monoclinic Au1 Pd1 Sb4 (P2₁/c) by DFT (r2SCAN) => states at Fermi level with spin-orbit coupling 0.46 per eV per atom
orthorhombic Hf4 Ir1 Pt3 (Pmm2) by DFT (r2SCAN) => computed band gap with spin-orbit coupling 0.00 eV
trigonal Pd2 Pt1 Sc3 (P3̄m1) by DFT (r2SCAN) => width of hyperbolic range 0.00 eV, mean interband ε2 from 800 to 2500 nm 15
tetragonal Be1 Fe6 Ga1 (I4₁/amd) by DFT-PBEsol => bulk modulus 164 GPa
orthorhombic O2 Te1 (Ima2), mobile holes (h⁺) by HSE06 + spin-orbit coupling => Seebeck coefficient at 300 K (doping 1e+18 per cm³) 659 μV/K, Seebeck coefficient at 300 K (doping 1e+19 per cm³) 461 μV/K, Seebeck coefficient at 300 K (doping 1e+20 per cm³) 266 μV/K, Seebeck coefficient at 300 K (doping 1e+21 per cm³) 102 μV/K
Bi2Te3-type In2Te3 (R-3m), Te 3d core level, reference: NiTe2, in space group 164 by DFT (r2SCAN) => binding energy from the Fermi level 571.84 eV, binding energy shift -0.78 eV, initial state part of the shift -1.09 eV, screening part of the shift 0.31 eV
MgFe6Al6 (Immm) by DFT (r2SCAN) => electrons per atom (filled shells, Fe 3d) 6.8, band centre from the Fermi level (filled shells, Fe 3d) -2.46 eV, electrons per atom (filled shells, Al 3p) 2.5, band centre from the Fermi level (filled shells, Al 3p) -3.59 eV
chalcopyrite AgAlS₂ by hybrid DFT (HSE06) => computed band gap 3.17 eV [experimental value: band gap = 3.13 eV (single crystal, room-temperature gap)]
orthorhombic Al1 Ca2 (Pnma) by DFT (r2SCAN) => width of hyperbolic range 0.00 eV, mean interband ε2 from 800 to 2500 nm 33
orthorhombic C1 Co2 (Pnnm) by DFT (r2SCAN) => density of states within about 0.4 eV of the Fermi level 0.981 states/eV per atom
trigonal O6 Pt1 Se1 Sr1 (P312) by BEEF-vdW => lowest optical phonon at the zone centre (negative if imaginary) 118.8 cm⁻¹
hexagonal Cd3 Mg1 Pd2 (P6/mmm), on the lattice of MgPd2Zn3 by hybrid DFT (HSE06) => density of states within about 0.2 eV of the Fermi level 0.312 states/eV per atom
monoclinic Cl1 O8 Pr3 Si2 (C2/c) by DFT (r2SCAN) => electron density of states mass 1.2 m_e, effective density of conduction states at 300 K 3.3e+19 per cm³, distance to the next conduction band 0.15 eV, hole mass 4.5 m_e, hole density of states mass 7.4 m_e, effective density of valence states at 300 K 5.1e+20 per cm³
tetragonal Cu1 Gd1 O1 Se1 (P4/nmm) by DFT (r2SCAN) => formation energy -2.15 eV/atom
Cl1 Na1, on the r2SCAN structure by hybrid DFT (HSE06) => computed band gap 6.56 eV [experimental value: band gap = 9.1 eV]
monoclinic Rb3 S6 Sc2 U1 (C2/m) by r2SCAN+rVV10 => energy above hull 13 meV/atom, cohesive energy 4.87 eV/atom, density 4.21 g/cm³, formation energy with spin-orbit coupling -1.913 eV/atom
Eu2ZnVO2S2 (P3m1) by DFT (r2SCAN) => quadrupole coupling size (V) 7.15 MHz, highest NQR line (V) 1.53 MHz
orthorhombic Er3 Ga8 Ir3 (Immm) by DFT (r2SCAN) => resistivity rise at 300 K 0.35 % per K, resistivity at 77 K 12 μΩ cm, resistivity of 8nm wire along best of three axes at 300 K 72 μΩ cm, current weighted mean free path at 300 K 4.1 nm, Drude lifetime at 300 K 8.7 fs, electronic thermal conductivity by Wiedemann Franz at 300 K 11 W/(m K)
LuBiO4 (P2/c), holes by r2SCAN + spin-orbit coupling (remark: The undoped crystal's own electrons and holes change the coefficient by 10 μV/K or more up to 10¹⁹ per cm³ at 900 K, and the second set's often at heavier doping and lower temperature too. Those values, of which some even have their sign reversed, hang on the gap, and on giving electrons and holes the same relaxation time. r2SCAN usually makes a gap too narrow. HSE06 gives these bands a gap of 2.06 eV) => Seebeck coefficient at 600 K (doping 1e+18 per cm³) 796 μV/K, Seebeck coefficient at 600 K (doping 1e+19 per cm³) 602 μV/K, Seebeck coefficient at 600 K (doping 1e+20 per cm³) 405 μV/K, Seebeck coefficient at 600 K (doping 1e+21 per cm³) 215 μV/K
Pm-3m HfIr3(100) on I4/mmm Ba3In2O6(001) by r2SCAN+rVV10 (remark: this method failed a lab check: work of separation) => work of separation 1.96 J/m²
orthorhombic Al1 Ge1 Ta1 (Fdd2) by DFT (r2SCAN) => colour CIELAB (L*) 74, colour CIELAB (a*) 3, colour CIELAB (b*) 4, colour CIELAB (C*) 5
trigonal Br6 Li1 Os1 Tl1 (P3̄1c) by hybrid DFT (HSE06) => computed least direct gap 1.52 eV
monoclinic Br2 Ga1 I1 (C2/m) by MGGAC => electron effective mass 2.80 m_e
triclinic Zn₂(HPO₃)₂·5H₂O (P1̄), n-type carriers by HSE06 + spin-orbit coupling => Seebeck coefficient at 600 K (doping 1e+18 per cm³) -591 μV/K, Seebeck coefficient at 600 K (doping 1e+19 per cm³) -394 μV/K, Seebeck coefficient at 600 K (doping 1e+20 per cm³) -206 μV/K, Seebeck coefficient at 600 K (doping 1e+21 per cm³) -52 μV/K